Calculated properties

Crystal  Symmetry  experimental value  Theory  Result
Mg₃Ni₄Ge₄  Immm, orthorhombic  -  r²SCAN  energy above hull 59 meV/atom; cohesive energy 3.86 eV/atom; states at Fermi level 0.40 per eV per atom; unenhanced Sommerfeld coefficient 10.3 mJ/(mol K²); density 6.12 g/cm³
BaPtP  P6̄m2, hexagonal  BaPtP (P213): Sommerfeld coefficient 2.7 mJ/(mol K²) (from 2.0 to 3.2 K, from the heat capacity, on a polycrystal)  r²SCAN  energy above hull 73 meV/atom; cohesive energy 4.89 eV/atom; states at Fermi level 0.45 per eV per atom; unenhanced Sommerfeld coefficient 3.15 mJ/(mol K²); density 8.30 g/cm³; formation energy with spin-orbit coupling -1.166 eV/atom
Hf₂Cr₃Si₄  P2₁/c, monoclinic  -  r²SCAN  energy above hull 0.0 meV/atom; cohesive energy 5.18 eV/atom; states at Fermi level 0.31 per eV per atom; unenhanced Sommerfeld coefficient 6.57 mJ/(mol K²); density 8.15 g/cm³; formation energy with spin-orbit coupling -0.525 eV/atom
YNbAl  P4/nmm  -  r²SCAN  energy above hull 74 meV/atom; cohesive energy 4.98 eV/atom; states at Fermi level 0.56 per eV per atom; unenhanced Sommerfeld coefficient 3.96 mJ/(mol K²); density 5.08 g/cm³
Mn2Co2GaGe  Pmc21  -  r²SCAN  energy above hull 72 meV/atom; cohesive energy 3.96 eV/atom; states at Fermi level 0.46 per eV per atom; unenhanced Sommerfeld coefficient 6.54 mJ/(mol K²); density 8.07 g/cm³
Hf₂Cu₃  I4/mmm, tetragonal  -  r²SCAN  energy above hull 67 meV/atom; cohesive energy 5.00 eV/atom; states at Fermi level 0.49 per eV per atom; unenhanced Sommerfeld coefficient 5.75 mJ/(mol K²); density 11.67 g/cm³; formation energy with spin-orbit coupling -0.124 eV/atom
Ce₂CuMnS₅  Cmc2₁, orthorhombic  -  r²SCAN  energy above hull 36 meV/atom; cohesive energy 4.96 eV/atom; states at Fermi level 0.91 per eV per atom; unenhanced Sommerfeld coefficient 19.35 mJ/(mol K²); density 5.17 g/cm³
Zr₂PbC  P6₃/mmc, hexagonal  density 9.2 g/cm³ (M2AX (211 MAX phase), theoretical density from lattice parameters)  r²SCAN  energy above hull 0.0 meV/atom; cohesive energy 6.25 eV/atom; states at Fermi level 0.41 per eV per atom; unenhanced Sommerfeld coefficient 3.88 mJ/(mol K²); density 8.93 g/cm³; formation energy with spin-orbit coupling -0.801 eV/atom